Simulation summary

AgGaGeO4 in I-4; DFT (r2SCAN); phonon contribution to the entropy (T = 50 K) 22.4 J/(mol K); phonon contribution to the entropy (T = 100 K) 58.1 J/(mol K); phonon contribution to the entropy (T = 200 K) 119.0 J/(mol K); phonon contribution to the entropy (T = 298 K) 168.0 J/(mol K); phonon contribution to the entropy (T = 600 K) 270.9 J/(mol K); phonon contribution to the entropy (T = 1000 K) 355.6 J/(mol K)
r-TiAl2; DFT (r2SCAN); phonon contribution to the entropy (T = 50 K) 1.5 J/(mol K); phonon contribution to the entropy (T = 100 K) 11.4 J/(mol K); phonon contribution to the entropy (T = 200 K) 40.5 J/(mol K); phonon contribution to the entropy (T = 298 K) 64.8 J/(mol K); phonon contribution to the entropy (T = 600 K) 113.4 J/(mol K); phonon contribution to the entropy (T = 1000 K) 150.6 J/(mol K)
Ag2SO3 in P2_1/c; DFT (r2SCAN); phonon contribution to the entropy (T = 50 K) 31.2 J/(mol K); phonon contribution to the entropy (T = 100 K) 72.0 J/(mol K); phonon contribution to the entropy (T = 200 K) 132.6 J/(mol K); phonon contribution to the entropy (T = 298 K) 175.8 J/(mol K); phonon contribution to the entropy (T = 600 K) 264.6 J/(mol K); phonon contribution to the entropy (T = 1000 K) 337.2 J/(mol K) [observed: standard entropy = 158.2 J/(mol K) (298 K, compiled table of standard values)]
CaCuSF in P4/nmm; DFT (r2SCAN); phonon contribution to the entropy (T = 50 K) 11.2 J/(mol K); phonon contribution to the entropy (T = 100 K) 37.2 J/(mol K); phonon contribution to the entropy (T = 200 K) 84.8 J/(mol K); phonon contribution to the entropy (T = 298 K) 119.6 J/(mol K); phonon contribution to the entropy (T = 600 K) 186.0 J/(mol K); phonon contribution to the entropy (T = 1000 K) 236.4 J/(mol K)
MgMnGa2O6 in R3; r2SCAN+U; phonon contribution to the entropy (T = 50 K) 4 J/(mol K); phonon contribution to the entropy (T = 100 K) 24 J/(mol K); phonon contribution to the entropy (T = 200 K) 87 J/(mol K); phonon contribution to the entropy (T = 298 K) 150 J/(mol K); phonon contribution to the entropy (T = 600 K) 295 J/(mol K); phonon contribution to the entropy (T = 1000 K) 416 J/(mol K)
eta-carbide-type Ti4Ni2O; DFT (r2SCAN); phonon contribution to the entropy (T = 50 K) 7.0 J/(mol K); phonon contribution to the entropy (T = 100 K) 39.2 J/(mol K); phonon contribution to the entropy (T = 200 K) 112.7 J/(mol K); phonon contribution to the entropy (T = 298 K) 170.8 J/(mol K); phonon contribution to the entropy (T = 600 K) 284.2 J/(mol K); phonon contribution to the entropy (T = 1000 K) 371.7 J/(mol K)
kagome FeSn; DFT (r2SCAN); phonon contribution to the entropy (T = 50 K) 7.2 J/(mol K); phonon contribution to the entropy (T = 100 K) 23.8 J/(mol K); phonon contribution to the entropy (T = 200 K) 51.0 J/(mol K); phonon contribution to the entropy (T = 298 K) 69.4 J/(mol K); phonon contribution to the entropy (T = 600 K) 103.2 J/(mol K); phonon contribution to the entropy (T = 1000 K) 128.4 J/(mol K)
BaNb8O14 in Pbam; DFT (r2SCAN); phonon contribution to the entropy (T = 50 K) 18 J/(mol K); phonon contribution to the entropy (T = 100 K) 85 J/(mol K); phonon contribution to the entropy (T = 200 K) 262 J/(mol K); phonon contribution to the entropy (T = 298 K) 421 J/(mol K); phonon contribution to the entropy (T = 600 K) 770 J/(mol K); phonon contribution to the entropy (T = 1000 K) 1051 J/(mol K)
NaSnN in P6_3mc; r2SCAN+rVV10; phonon contribution to the entropy (T = 50 K) 6.0 J/(mol K); phonon contribution to the entropy (T = 100 K) 22.8 J/(mol K); phonon contribution to the entropy (T = 200 K) 54.3 J/(mol K); phonon contribution to the entropy (T = 298 K) 78.0 J/(mol K); phonon contribution to the entropy (T = 600 K) 126.0 J/(mol K); phonon contribution to the entropy (T = 1000 K) 163.2 J/(mol K)
Cu2SiSe3 in Cmc21; DFT (r2SCAN); phonon contribution to the entropy (T = 50 K) 27.0 J/(mol K); phonon contribution to the entropy (T = 100 K) 76.8 J/(mol K); phonon contribution to the entropy (T = 200 K) 154.2 J/(mol K); phonon contribution to the entropy (T = 298 K) 207.6 J/(mol K); phonon contribution to the entropy (T = 600 K) 307.8 J/(mol K); phonon contribution to the entropy (T = 1000 K) 383.4 J/(mol K)
hexagonal NbB2; DFT (r2SCAN); phonon contribution to the entropy (T = 50 K) 1.2 J/(mol K); phonon contribution to the entropy (T = 100 K) 7.2 J/(mol K); phonon contribution to the entropy (T = 200 K) 23.7 J/(mol K); phonon contribution to the entropy (T = 298 K) 40.5 J/(mol K); phonon contribution to the entropy (T = 600 K) 81.3 J/(mol K); phonon contribution to the entropy (T = 1000 K) 116.7 J/(mol K) [observed: standard entropy = 37.7 J/(mol K) (298 K)]
Na4SnSe4 in P-42_1c; r2SCAN+rVV10; phonon contribution to the entropy (T = 50 K) 49.5 J/(mol K); phonon contribution to the entropy (T = 100 K) 136.8 J/(mol K); phonon contribution to the entropy (T = 200 K) 265.5 J/(mol K); phonon contribution to the entropy (T = 298 K) 350.1 J/(mol K); phonon contribution to the entropy (T = 600 K) 503.1 J/(mol K); phonon contribution to the entropy (T = 1000 K) 617.4 J/(mol K)